TiO₂ (C2/m)
functional: r²SCAN
theoretical Eg (direct): 3.51 eV
expt.: TiO2 (anatase, I41/amd): smallest direct gap 3.98 eV (experiment quoted from earlier work)

Sb₂Te₃ (C2/m)
functional: r2SCAN+rVV10
theoretical Eg (direct): 0.41 eV
theoretical band gap including spin-orbit coupling: 0.22 eV
expt.: Sb2Te3 (R-3m): band gap 0.28 eV